Task: estimate the r²SCAN result for Na3BiO4 (P2/c).
Answer: volume per atom 13.0 A^3/atom
When it is measured, the volume is 13.08 Å³/atom (diffraction).

Q: What does r²SCAN give for Na2TiO3 (C2/c)?
A: The ΔE_f is -2.66 eV per atom.
In experiments on Na2TiO3 (phase not stated), the formation enthalpy is -380 kcal/mol (298 K).

Task: estimate the PBE+D3(BJ) result for a 2D slab of CdCl2 (R-3m) (3-layer slab).
Answer: cleavage energy 0.20 J/m2

Q: What does GGA-PBEsol give for Pt2Ga3 (P-3m1) (+1.5% biaxial strain in the (0001) plane)?
A: The room-temperature resistivity is 17.1 uOhm cm.

Task: estimate the r²SCAN result for NaGa2 (Imma).
Answer: volumetric mass density 4.43 g/cm^3, signed distance to the hull of all other phases (positive above) 23 meV atom⁻¹, atomisation energy per atom 2.45 eV per atom and density of states at the Fermi level 0.40 per eV per atom

Task: estimate the r²SCAN linear response result for L12 MnNi3 (Pm-3m) (transition: Curie).
Answer: linear-response Curie–Weiss temperature Θ_CW 1801 K and spin-wave bandwidth (linear response) 242 meV

Task: estimate the HSE06@PBE result for the (110) ZrPtSi surface (F-43m) (thickness t = 10.7 Å) (remark: doubtful: the step to a band edge, which was taken from another method's bands, may not hold here).
Answer: surface ionization energy 3.89 eV

Q: What does MACE-MPA-0 (machine-learned potential) give for HfTiN2 (P-6m2)?
A: The ΔE_f is -1.73 eV per atom.